Computed values

Crystal  Symmetry  Case  Method  Remark  Result  measured
As2BHf6  P-62m, #189  -  DFT (r2SCAN)  -  color coordinate L* 79; a* (CIELAB colour) 0.00; yellowness (b*) 4; C*ab 4  -
BaNiO5Tm2  Immm, #71  (110) facet  r²SCAN+U  -  specific surface energy 1.04 J m-2  -
FeHf4S8  F-43m, #216  -  r²SCAN+rVV10  -  rigidity modulus 28 GPa; Young modulus 74 GPa  -
Lu/InAlP2 (110) contact  -  -  DFT (r2SCAN)  -  specific interfacial energy -2.06 J m-2  -
Bi2MnHfS6  Pbcn  -  r²SCAN+rVV10  -  largest site-resolved magnetic moment 4.23 Bohr magnetons; saturation magnetic polarisation Js 0.00 T; min(E_non-FM) − EFM -12 meV per magnetic atom  -
2H-CuO2Sc  -  -  DFT (r2SCAN)  -  theoretical band gap Eg 2.62 eV  CuO2Sc (phase not stated): optical gap 3.3 eV
GaO6RuSr2  C2/m, #12  -  DFT (r2SCAN)  -  Curie–Weiss temperature -232 K  -
V2CuGa  P4/mmm  -  HISS  -  wavenumber of the lowest-lying optical phonon at the Brillouin zone centre (negative if imaginary) 204.0 cm^-1  -
Ag2TeS3  Cc  -  r²SCAN + spin-orbit coupling  -  intrinsic carrier density at 900 K 3.2e+16 per cm³  -
AlCaCuSi2  I-4m2, #119  -  DFT (r2SCAN)  -  interband ε2 at 3 eV 19; interband ε2 at 5 eV 8.1  -
Co2Ge2STe3  R3m, #160  -  DFT (r2SCAN)  -  cell volume per atom 22.4 Å3/atom  -
TiAl3-type Pd3Ta  -  -  DFT (r2SCAN)  -  cell volume per atom 15.2 Å3/atom  volume 15.01 Å³/atom (diffraction)
Ga3NiSc2  P3m1, #156  -  vdW-DF2  -  cell volume per atom 18.6 Å3/atom  -
AlAsCdSe  R3m, #160  point defect Dy(Cd)  hybrid DFT (HSE06)  4f levels left out  (+/0) CTL above the VBM 1.99 eV; (+/0) CTL below the CBM 0.02 eV  -
Ti6Sn2Sb  P-62m  -  DFT (r2SCAN)  -  unscreened free-carrier plasma energy ħω_p 1.97 eV; unscreened plasma energy (minimum over polarisation directions) 1.28 eV; lowest plasmon frequency 16.59 eV; Q_LSP (−ε′/ε″) at 633 nm 0.06; solar absorptance of an opaque sample 45 %; luminous transmittance of a 10 nm thick film 30 %  -
CuAu-type In0.5Ga0.5As  -  (Be(Ga) + C(As)) complex, ordered alloy  hybrid DFT (HSE06)  -  spin magnetic moment in the -2 charge state 0 Bohr magnetons  -
Ca2ClP  R-3m, #166  -  hybrid DFT (HSE06)  -  theoretical band gap Eg 2.22 eV  -
cubic perovskite BaRuO3  Pm-3m  -  DFT (r2SCAN)  -  average Ba Bader charge 1.59 e; average Ru Bader charge 1.82 e; average O Bader charge -1.14 e  -
BaBr6Ga2  R3, #146  -  r²SCAN + spin-orbit coupling  -  spin-orbit-induced spin splitting in the valence band 11 meV; conduction-band spin splitting 0.00 meV  -
LaPtAuCd2  I4mm  -  DFT (r2SCAN)  -  per-atom electron population of the occupied Au(5d) states 9.7; occupied Au 5d band centre relative to EF -4.84 eV; per-atom electron population of the occupied Cd(4d) states 10; occupied Cd 4d band centre relative to EF -9.25 eV  -
FeO6PoSr  C2, #5  -  r²SCAN+U  -  electron DOS mass mde 1.9 mₑ; effective conduction band density of states (300 K) 6.7e+19 per cm³; spacing of the two lowest conduction bands in the spin channel of the CBM 1.42 eV; separation between Ec↑ and Ec↓ 0.21 eV; hole effective mass mh* 7.1 mₑ; valence-band density-of-states effective mass 7.1 mₑ  -
AlBe2CuTe4  Pmn21, #31  -  HSE06+D3  -  theoretical band gap Eg 2.16 eV  -
Al2CrF9  P-3m1, #164  -  r²SCAN+U  -  effective hole mass parallel to the ab plane 6.7 mₑ  -
BaInPd2  R-3m, #166  -  DFT (r2SCAN)  -  zz component of the Ba electric-field-gradient tensor in its principal axis system -13.6 ×10²¹ V/m²; EFG asymmetry parameter η at the Ba site 0.00; Ba quadrupolar coupling magnitude 77.6 MHz; highest Ba NQR frequency 38.8 MHz; zz component of the Pd electric-field-gradient tensor in its principal axis system 8.91 ×10²¹ V/m²; EFG asymmetry parameter η at the Pd site 0.00  -